When ordered Cs$_{0.5}$K$_{0.5}$SiH$_3$ (R-3m) is calculated with an estimate of the light of Eu²⁺ (r²SCAN+U ΔSCF, scaled to measurement, and a learned potential's force constants for a structure that it relaxed and DFT didn't), the estimated energy of Eu²⁺'s 5d-4f emission is 2.12 eV.